When PdCoO2 (01−12) (delafossite structure) with an Al (001) overlayer is calculated with r²SCAN+rVV10 (remark: this method failed its lab check), the ideal work of separation is 2.67 J/m2, the adhesion energy Wad (capped at twice the metal's surface energy) is 2.39 J/m2 and the contact angle is 0 degrees. We ran r2SCAN on PtRh2Ca8 [Cm, no. 8] and found that its density of states at the Fermi level with spin-orbit coupling is 0.63 per eV per atom and its spin-orbit-corrected cohesive energy E_coh is 3.30 eV atom⁻¹. When ZrPb2O6 [P21/c, no. 14] is calculated with r2SCAN, the crystal density is 8.13 g cm⁻³, the energy above the lowest-energy combination of other phases is 45 meV/atom and the cohesive energy per atom is 5.00 eV atom⁻¹. We ran r²SCAN + spin-orbit coupling on p-type carriers in Mg7SiN6 [Ibam, no. 72] and found that its maximum PF/τ at 300 K with a Seebeck coefficient of at least 100 μV/K in magnitude is 4.7 ×10¹⁰ W/(m K² s). We ran r²SCAN+rVV10 on Yb2Cs2SbP [P4mm, no. 99] and found that its onset of interband transitions is 0.36 eV, its opaque-surface solar absorptance α_sol is 76 %, its visible light transmittance of a 10 nm film is 73 %, its hyperbolic bandwidth is 0.00 eV and its absorptive part ε2 of the interband dielectric function averaged from 800 to 2500 nm is 4.7. We ran HSE06 on an AgCa2(10-10) slab [P-62m, no. 189] (film thickness 7.1 Å) and found that its calculated band gap Eg is 0.00 eV. We ran r²SCAN+rVV10 on PaY2K2Se6 [C2/m, no. 12] and found that its conduction-band effective mass is 1.90 m_e. We ran PBEsol on Rh3Co [Pm-3m, no. 221] and found that its resistivity ρ at 300 K is 9.7 μΩ·cm. We ran r²SCAN shifted to the HSE06 gap on Ra2GdBiO6 [R-3] and found that its static index of refraction (electronic only) is 2.07, its ε_inf is 4.28, its real part of the complex refractive index at 589 nm is 2.13, its constringence is 23, its photon energy hν at the 1 per micron onset of direct absorption is 3.84 eV and its calculated excess of the optical onset over the energy gap is 0.36 eV. We ran r2SCAN on Ir2MgLa2 [Immm, no. 71] and found that its reflectivity (450 nm) is 47 %, its reflectivity (550 nm) is 44 %, its reflectivity (633 nm) is 46 % and its reflectivity (650 nm) is 47 %. When SnSrGeO5 [C2/c, no. 15] is calculated with r2SCAN, the ε_inf is 3.45, the ε0 − ε∞ is 7.79, the refr. index is 1.86, the birefringence Δn is 0.052, the R (below Eg) is 0.090 and the electronic polarizability volume is 11.6 Å³ per formula unit. We ran r²SCAN+SOC on an IrCaSr2(010) slab [Pnma, no. 62] (film thickness 9.7 Å) and found that its surface formation energy is 0.43 J/m2. We ran r²SCAN+rVV10 on IrO2H5Cl6 [C2/c] and found that its dNN(O–H) is 0.98 angstrom, its dNN(H–Cl) is 2.20 angstrom and its dNN(Ir–Cl) is 2.27 angstrom. When a Cu2LiKBr4(001) slab [I222, no. 23] (film thickness 4.2 Å) is calculated with PBEsol, the surface electron affinity χ is 2.70 eV. We ran HSE06 on NiMgGeO4 [Imma, no. 74] and found that its magnetization M is 0.00 Bohr magnetons per atom. We ran HSE06 on a Cd2Cu2Ba2S5(001) slab [C2/m, no. 12] (terminated by a half layer of S, with S and Ba beneath, from the bulk band edges) and found that its E_vac − E_VBM is 6.06 eV. When Al11PtLa [C2/m, no. 12] is calculated with r2SCAN, the number of electrons in occupied 3p states per Al atom is 2.1 and the EF-referenced center of mass of the occupied Al 3p partial DOS is -4.35 eV. When holes in SrNiO3 [P63mc] is calculated with r²SCAN+U + spin-orbit coupling, the Seebeck coefficient S at T = 900 K and doping concentration 1e+18 cm⁻³ is 744 uV/K, the Seebeck coefficient S at T = 900 K and doping concentration 1e+19 cm⁻³ is 546 uV/K, the Seebeck coefficient S at T = 900 K and doping concentration 1e+20 cm⁻³ is 350 uV/K and the Seebeck coefficient S at T = 900 K and doping concentration 1e+21 cm⁻³ is 179 uV/K. We ran r2SCAN on Al4BP5 [R3m, no. 160] (in the Al4BAs5 lattice) (remark: without LO-TO splitting) and found that its highest optical phonon frequency at Γ is 653 cm-1. We ran vdW-DF on Ru3MnV2 [P4/mmm, no. 123] (remark: not the ground state) and found that its near-Fermi-level density of states (DOS, window half-width ≈ 0.4 eV) is 0.939 states/eV per atom, its spin polarisation near the Fermi level is 21.40 % and its maximum local spin moment is 3.489 μ_B. When Ga3RhCa [I4mm, no. 107] is calculated with r2SCAN, the hyperbolic bandwidth is 0.00 eV and the absorptive part ε2 of the interband dielectric function averaged from 800 to 2500 nm is 41. When Fe2Sr3O5Br2 (I4/mmm) is measured, the Néel temperature is 540 K (roughly, from the magnetic susceptibility, on a polycrystal). We ran r2SCAN on Fe2Sr3O5Br2 [I4/mmm, no. 139] and found that its antiferromagnetic transition temperature is 541 K, its T_ord (mean field) is 1160 K, its paramagnetic Curie–Weiss temperature is -1180 K, its energy width of the spin-wave spectrum is 127 meV, its speed of the fastest magnons is 46 km s⁻¹ and its lowest magnon propagation speed is 1.3 km s⁻¹. We ran r²SCAN+rVV10, for the best-conducting or the mean polarisation on Lu3AsSeS [Imm2, no. 44] and found that its Epl of the lowest plasmon mode (best-conducting or average polarization) is 2.06 eV. We ran r²SCAN+rVV10 on TaB2 (10-11) [P6/mmm] deposited on TaN (10-10) [P-62m], coincidence cell 4 and found that its ideal work of separation is 3.11 J/m2, its shortest nearest-neighbor distance across the interface is 1.49 angstrom and its contact potential difference V_CPD is -0.197 eV.